Formula  Space group  System  Theory  Remark  Result  measured
Cd4SeTe3  Pm, no. 6  under biaxial strain of -1% in the (001) plane  HSE06 hybrid DFT  -  lowest zone-center optical phonon frequency (negative if imaginary) 29.49 cm⁻¹  -
PbSn2TeSe2  Pnma, no. 62  temperature: 600, bands: hse06, carriers: electrons, doping: 19  phonons at Γ and the response to a field (r2SCAN+rVV10)  -  AMSET input static dielectric constant ε0 49.8; effective POP energy 17 meV  -
Th2AgZnSi2  Pmm2, no. 25  -  r2SCAN+rVV10  -  crystallographic density Dx 8.88 g cm⁻³; E_hull (compound itself excluded from the hull) 10 meV/atom; cohesive energy Ec 5.10 eV per atom; density of states at the Fermi energy 0.48 per eV per atom  -
CaMnO3  Pnma  at 300 K  r2SCAN+U  -  κL along a 9.0 W/m-K; κL,b 8.9 W/m-K; κph ∥ c 8.5 W/m-K  thermal conductivity 3.5 W/(m K) (polycrystal, 295 K)
Au8Ag3Ga2  Cmmm  neutral Ga-on-Au antisite (9-fold site), 26-atom cell, from the pure elements  HSE06 hybrid DFT  doubtful: it includes the strain energy of another functional's geometry  E_f 0.10 eV  -
Sc3Pd2Mg  P4/mmm  -  PET-OMat-S (machine-learned potential)  -  E_f -0.61 eV per atom  -
ZrPdCu4  F-43m  -  r2SCAN meta-GGA  -  colour parameter L* 79; CIELAB a* (+ red, − green) 0.00; b* 3; CIELAB chroma C* 3  -
non-crystalline Si0.72Al0.28O1.52N0.23  -  -  a learned potential  -  dens. 2.475 g cm⁻³; number density 74.075 atoms/nm³; mean cationic coordination number 4.033  -
C4H5N3O5  P-1  -  rVV10  -  computed energy gap 2.43 eV  -
Cr3PdN  R-3m, no. 166  Ni_Pd, on 1 of 7 sublattice sites  PET-OMat-S (machine-learned potential)  -  substitution energy 0.35 eV  -
C14H8N4S6  P-1, no. 2  -  r2SCAN+rVV10  -  computed smallest direct gap 0.62 eV  -
nickel(II) selenite (NiSeO3)  Pnma, no. 62  calculated at 600 K  r2SCAN+U  -  median mean free path Λ of thermal energy carriers 9.5 nm; median group velocity vg of the heat carriers 3.0 km/s; median lifetime of heat-carrying phonons 2.9 ps  -
Sc3Cu4Ga2  C2/m, no. 12  -  r2SCAN meta-GGA  -  rigidity modulus 52.4 GPa; elastic modulus 134 GPa; Poisson coefficient 0.28; crystallographic density Dx 6.07 g cm⁻³; hydrostatic bulk modulus 99.2 GPa; universal elastic anisotropy (AU) 0.28  -
Zn2Sn2Sb3As  C2, no. 5  -  r2SCAN+rVV10  -  number of electrons in occupied 3d states per Zn atom 10; Zn 3d-band center vs. VBM (occupied states) -7.38 eV; number of electrons in occupied 5s states per Sn atom 1.4; Sn 5s-band center vs. VBM (occupied states) -8.14 eV; number of electrons in occupied 5p states per Sn atom 2.4; number of electrons in occupied 5s states per Sb atom 1.7  -
Sn4CdTe5  I4, no. 79  -  PET-OMAD-S (machine-learned potential)  -  volume per atom 30.1 Å^3/atom  -
CaGa2Te4  I422, no. 97  -  r2SCAN+rVV10  -  energy above hull (E_hull) 40 meV/atom; cohesive energy Ec 3.40 eV per atom; crystallographic density Dx 5.30 g cm⁻³; energy of formation including the spin-orbit interaction -0.778 eV per atom  -
NaAg2YF6  C2/m, no. 12  -  r2SCAN meta-GGA  -  Na-site Vzz 0.41 ×10²¹ V/m²; asymmetry parameter of the electric field gradient at Na 0.87; absolute value of the nuclear quadrupole coupling constant of sodium 1.03 MHz; max. NQR freq. (Na) 0.577 MHz; Ag-site Vzz -5.40 ×10²¹ V/m²; asymmetry parameter of the electric field gradient at Ag 0.59  -
ErAuSn(110) grown on AlInP2(112) [zincblende (110)]  -  -  r2SCAN+rVV10 with HSE06 band edges  4f levels left out  Ev(film) - Ev(substrate) 1.41 eV; Ec(film) - Ec(substrate) -0.749 eV  -
CaMgP2O7  P-1  Li on Mg's site  r2SCAN with HSE06 band edges  further charges may be stable  emission FWHM at room temperature for electron capture in charge state 0 0.88 eV  -
CuScSeS  C2/m  -  r2SCAN + spin-orbit coupling  The undoped crystal's own electrons and holes change the coefficient by 10 μV/K or more up to 10¹⁸ per cm³ at 900 K, and the second set's often at heavier doping and lower temperature too. Those values hang on the gap, and on giving electrons and holes the same relaxation time. r2SCAN usually makes a gap too narrow. HSE06 gives these bands a gap of 1.63 eV  intrinsic thermopower at 600 K with a scattering rate proportional to the density of states 714 μV/K; intrinsic thermopower at 900 K with a scattering rate proportional to the density of states 435 μV/K  -
LiBeAs  P4/nmm, no. 129  -  HSE06 + spin-orbit coupling  -  intrinsic thermopower at 900 K with a scattering rate proportional to the density of states -458 μV/K  -
SrAuSn3  I4mm, no. 107  -  PET-OMat-S (machine-learned potential)  -  second-order elastic constant C44 0.62 GPa; Poisson's ratio νH in the Hill approximation 0.470  -
MgTiNbN3  P6_3mc, no. 186  -  r2SCAN meta-GGA  -  E_f -1.55 eV per atom  -
Ca2TaN3  C2/c, no. 15  -  G0W0+BSE  -  real part of the complex refractive index at 589 nm with excitonic effects 2.583  -